[r²SCAN with HSE06 band edges] Cu2GaAlSe4 [I-42m], Ga on Al's site, in the growth that favours it most: midgap formation energy = -0.01 eV
[r²SCAN] intermetallic ScZrTc₄ [P6₃mc]: volumetric mass density = 8.65 g/cc, signed distance to the hull of all other phases (positive above) = -3 meV per atom, cohesive energy (E_coh) = 6.14 eV/atom, density of states at the Fermi level = 0.97 per eV per atom
[HSEsol] intermetallic AlCu [P6/mmm], +1.2% uniaxial strain along [1-100] (remark: doubtful: differences from other cells or methods may come from unequal k-meshes, smearings or other settings; without LO-TO splitting): highest optical phonon frequency at Γ = 355 cm⁻¹
[r²SCAN] intermetallic CaMgPtGa [C2/m]: DOS(E_F) (with SOC) = 0.46 per eV per atom
[r²SCAN] NiIr₂Ge₄ (nickel iridium germanide) [C2/m]: per-atom electron population of the occupied Ge(4p) states = 2.6, E_F-referenced center of mass of the occupied Ge 4p partial DOS = -3.76 eV
[HSE06] Cl4 Cs2 I2 Te1(101) slab [I4/mmm], 12.5 Å film: surface electron affinity (EA) = 3.47 eV
[HSE06 + SOC] Pb2CdO2Cl2 [C2/m], holes: Seebeck coefficient at 300 K and a carrier concentration of 1e+18 cm⁻³ = 553 μV/K, Seebeck coefficient at 300 K and a carrier concentration of 1e+19 cm⁻³ = 356 μV/K, Seebeck coefficient at 300 K and a carrier concentration of 1e+20 cm⁻³ = 178 μV/K, Seebeck coefficient at 300 K and a carrier concentration of 1e+21 cm⁻³ = 78 μV/K
[r²SCAN+U] Cr1 F6 H8 N2 Na1 [Fm-3m]: net magnetization = 0.17 μ_B/atom
[PBEsol] intermetallic YPtAu₂ [I4/mmm]: incompressibility = 149 GPa
[r²SCAN] Sr₅Ca₂Sn₃N₂ (strontium calcium tin nitride) [Cmmm]: mean net atomic charge of Sr from Bader analysis = 1.33 e, mean net atomic charge of Ca from Bader analysis = 1.33 e, mean net atomic charge of Sn from Bader analysis = -1.76 e, mean net atomic charge of N from Bader analysis = -2.02 e
[HSE06] intermetallic Hf₅Zn₃ [P4/mmm]: DOS within ~0.2 eV of E_F = 0.487 states/eV per atom
[r²SCAN] Cs₂BaZnF₆ (cesium barium zinc fluoride) [Fm-3m]: energy separation between the two highest valence bands = 0.00 eV
[r²SCAN] Co₂VSi (cobalt vanadium silicide) [I4/mmm], no spin: volumetric mass density = 7.48 g/cc, cohesive energy (E_coh) = 5.03 eV/atom, density of states at the Fermi level = 1.379 per eV per atom
[HSEsol] spinel CdCr₂Se₄ [Fd-3m]: incompressibility = 79 GPa [lab value: bulk modulus = 81 GPa (powder, 300 K, synchrotron XRD in helium)]
[r²SCAN] Mg2TaN3 [Cmc21]: maximum e_33 over all directions = 1.56 C/m², maximum longitudinal piezoelectric strain constant = 24.5 pC/N, maximum shear piezoelectric response d_shear = 27.9 pC/N, hydrostatic charge coefficient d_h (absolute value) = 6.0 pC/N, piezoelectric voltage constant g_33 maximized over crystal orientation = 175 mV m/N, maximum thickness-mode electromechanical coupling coefficient k_t² = 15.4 %
[Meep, on r²SCAN] Cu2HgIn2 [P4/mbm]: wire-grid polarizer extinction ratio at 365 nm = 20.7 dB, wire-grid polarizer transmittance at 365 nm = 72 %
[r²SCAN+rVV10] BaLaAgTe2Se [Cmcm]: m_h* along a = 0.59 m_e, m_h* (∥ b) = 0.68 m_e, m_h* (∥ c) = 1.4 m_e
[r²SCAN+rVV10] TiO₂(112) [I4₁/amd] grown on SrMoO₄(001): interface separation energy = 1.31 J m-2, minimum interfacial distance = 2.19 Å, interface dipole = 1.43 eV
[r²SCAN+rVV10] In1 La6 Sb2 Te3 [C2/m]: single-crystal elastic constant C44 = 59.9 GPa, single-crystal elastic constant C55 = 24.4 GPa, single-crystal elastic constant C66 = 19.2 GPa, single-crystal elastic constant C15 = 18.3 GPa, single-crystal elastic constant C25 = -10.0 GPa, single-crystal elastic constant C35 = -7.7 GPa
[r²SCAN] Cu3 Nb1 S2 Te2 [Cmm2]: energy above the convex hull = 15 meV per atom, cohesive energy (E_coh) = 4.11 eV/atom, volumetric mass density = 5.33 g/cc, ΔH_f (incl. SOC) = -0.531 eV/atom
[r²SCAN+U] FrGdMo₂O₈ (francium gadolinium molybdenum oxide) [P2/c]: net magnetization = 0.00 μ_B/atom
[PET-OMAD-S (machine-learned potential)] As1 Ga1 H1 K1 [P3m1]: lowest zone-center optical phonon frequency (negative if imaginary) = 119.2 cm⁻¹
[r²SCAN] As1 B2 P1 [I-42d]: hole Fröhlich coupling constant = 0.008, stabilisation energy of the hole polaron = 0.71 meV
[r²SCAN] K₂SrCu₃F₁₂ (potassium strontium copper fluoride) [R-3m]: average QTAIM atomic volume of K = 21.7 Å^3, average QTAIM atomic volume of Sr = 15.9 Å^3, average QTAIM atomic volume of Cu = 7.4 Å^3, average QTAIM atomic volume of F = 14.5 Å^3
[AM05] Mo₃Co₂NiSi₃ (molybdenum cobalt nickel silicide) [P3m1], +1% uniaxial strain along [1-100]: DOS within ~0.2 eV of E_F = 0.616 states/eV per atom
[PET-OMat-S (machine-learned potential)] Al1 Cd1 P1 Se1 [R3m], on the lattice of ZnAlPSe (remark: without LO-TO splitting): highest optical phonon frequency at Γ = 452 cm⁻¹
[r²SCAN + SOC] Na₄Cr₃UO₁₄ (sodium chromium uranium oxide) [P-1]: spin splitting ΔE_VB = 0.00 meV, coefficient α of the SOC-induced valence-band spin splitting = 0.00 eV Å, conduction-band spin splitting = 0.00 meV, spin-splitting coefficient α_CB = 0.00 eV Å
[PBEsol] Ni₃InSnSe₂ (nickel indium tin selenide) [R-3m]: unit cell dimension a = 5.367 Å, unit-cell edge length c = 13.91 Å, volumetric mass density = 8.145 g/cc, average distance from each atom to its closest neighbor = 2.411 Å
[r²SCAN+rVV10] C1 Hg1 N2 [P2₁/c], -1.5% biaxial strain in the (010) plane: unit cell dimension a = 5.404 Å, unit cell dimension b = 7.081 Å, unit-cell edge length c = 6.623 Å, volumetric mass density = 6.773 g/cc, average distance from each atom to its closest neighbor = 1.436 Å, shortest bond length from C to its first coordination sphere = 1.188 Å [lab value: C1 Hg1 N2 (P21/c): a = 5.552 Å (diffraction by Liu et al., on the paper's own axes)]
[r²SCAN] intermetallic Y₂NiIr [Amm2]: single-crystal elastic constant C44 = 41.6 GPa, single-crystal elastic constant C55 = 46.5 GPa, single-crystal elastic constant C66 = 41.8 GPa
[r²SCAN] YMnInS₃ (yttrium manganese indium sulfide) [Cmcm]: energy above the convex hull = 96 meV per atom, cohesive energy (E_coh) = 4.50 eV/atom, volumetric mass density = 3.97 g/cc
[r²SCAN] PbPa₂O₆ (lead protactinium oxide) [P-3m1]: V/N = 14.3 Å³ per atom